Computed values

According to r²SCAN, O6 Po1 Sb1 Ti1 [P312, No. 149] has a theoretical Eg (with SOC) of 0.00 eV.

According to r²SCAN, Au5 Ca1 Mg1 [I-4m2, No. 119] has a theoretical Eg (with SOC) of 0.00 eV.

At the r²SCAN level, Mg2 Pt1 Zn1 [Pmmn, No. 59] shows a theoretical Eg (with SOC) of 0.00 eV.

At the r²SCAN level, Au5 Ga2 Sr2 [P4/mmm, No. 123] shows a theoretical Eg (with SOC) of 0.00 eV.

At the HSE level, ZnSnP14 [Pnma] shows a theoretical Eg (with SOC) of 1.88 eV. When it is measured, the band gap is 1.6 eV.